Simulation summary

1. La2Bi4O9 (No. 165): r2SCAN EFG Vzz (La) 12.3 ×10²¹ V/m², η of the EFG at La 0.00, absolute value of the nuclear quadrupole coupling constant of lanthanum 61.2 MHz, maximum lanthanum nuclear quadrupole resonance (NQR) frequency 13.1 MHz
2. Nd10OSe14 (I41/acd): r2SCANh volume 25.6 Å³ per atom [expt.: volume 25.10 Å³/atom (293 K, diffraction)]
3. ScHfCoRh (No. 216): r2SCAN N(EF) with SOC 0.35 per eV per atom, spin-orbit-corrected cohesive energy E_coh 5.66 eV per atom
4. Ni3RhCu (No. 11): r2SCAN 3d orbital population per Ni atom (occupied states) 8.8, barycentre of the filled part of the Ni 3d band referenced to the Fermi energy -2.08 eV, 4d orbital population per Rh atom (occupied states) 8.3, barycentre of the filled part of the Rh 4d band referenced to the Fermi energy -3.22 eV, 3d orbital population per Cu atom (occupied states) 9.7, barycentre of the filled part of the Cu 3d band referenced to the Fermi energy -2.92 eV